Simulation summary

LDA+U gives InGaZnO4 (R3m) a volume of 11.3 Å³/atom. DFT (r2SCAN) predicts that SrGa2AsH2 (P1) has a volume of 18.9 Å³/atom. DFT (PBE) gives InSbTe3 (Cc) a volume of 38.5 Å³/atom. DFT (r2SCAN) gives Mg2NCl (I-42d) a volume of 17.6 Å³/atom. DFT (r2SCAN) predicts that ThHg (Pm-3m) has a volume of 27.9 Å³/atom. r2SCAN+rVV10 gives CaCdSb2 (P4/nmm) a volume of 27.1 Å³/atom. DFT (r2SCAN) gives anti-La2O3-type Mg3Sb2 (uniaxial [11-20] strain of -1%) a volume of 26.1 Å³/atom. As measured, unstrained Mg3Sb2 (P-3m1) has a volume of 26.18 Å³/atom (diffraction). hybrid DFT (HSE06) predicts that Ba3Bi2TeO9 (P-3m1) has a volume of 16.6 Å³/atom. In experiments on Ba3Bi2TeO9 (P-3c1), the volume is 16.41 Å³/atom (diffraction). r2SCAN+rVV10 predicts that Na2AgSb (Cmcm) has a volume of 25.7 Å³/atom. In the lab, it shows a volume of 26.50 Å³/atom (diffraction). PBE+D3(BJ) predicts that cubic Li3Sb has a volume of 16.2 Å³/atom. When Li3Sb (Fm-3m) is measured, the volume is 17.75 Å³/atom (diffraction). PET-MAD-S 1.6 (machine-learned potential) predicts that hcp Li (P6_3/mmc) (uniaxial [0001] strain of -3%) has a volume of 20.7 Å³/atom. Experiment gives unstrained Li (P63/mmc) a volume of 21.34 Å³/atom (78 K, diffraction). DFT-LDA gives Zn2STe (P3m1) (P3m1 order with 38% unlike pairs) a volume of 22.9 Å³/atom. PET-OMat-S (machine-learned potential) gives TiNb3C2N2 (P-6m2) a volume of 10.8 Å³/atom. DFT-LDA gives BiO2 (C2/c) a volume of 13.8 Å³/atom. When it is measured, the volume is 13.98 Å³/atom (diffraction). PET-OMAD-S (machine-learned potential) predicts that C (Fd-3m) has a volume of 5.6 Å³/atom. When it is measured, the volume is 5.67 Å³/atom (313 K, diffraction). r2SCAN+U gives MnV2O6 (P4_2/mnm) a volume of 9.7 Å³/atom. Experimentally, MnV2O6 (C2/m) has a volume of 11.39 Å³/atom (diffraction).